Task: estimate the PBEsol result for B2 YCu.
Answer: bulk modulus 78 GPa
In the lab, it shows a bulk modulus of 70.5 GPa (single crystal, from single-crystal elastic constants).

Q: What does PBE give for the scandium nickel boride Sc2NiB6 (space group Pmma)?
A: The bulk modulus is 199 GPa.

Q: What does PBEsol give for the scandium indium aluminum nitride ScInAl2N4 (space group R3m)?
A: The bulk modulus is 223 GPa.

Q: What does r2SCAN give for Na2CaAl2Si2B12 (space group I4/mmm) (no spin)?
A: The bulk modulus is 116 GPa.